{"formula": "BaSe (barium selenide)", "sg": "#160", "xc": "DFT-HSE06", "average volume per atom [A^3/atom]": 36.4, "measured": "BaSe (Fm-3m): volume 35.94 Å³/atom (diffraction)"}
{"formula": "SrHgCu2As2", "sg": "P-3m1", "xc": "DFT-PBEsol", "average volume per atom [A^3/atom]": 19.3}
{"formula": "HfZr2Se3Te3", "sg": "#8", "xc": "r2SCAN+rVV10", "average volume per atom [A^3/atom]": 28.6}
{"formula": "CdHg3Te4", "sg": "I-42m", "xc": "DFT-PBEsol", "average volume per atom [A^3/atom]": 34.4}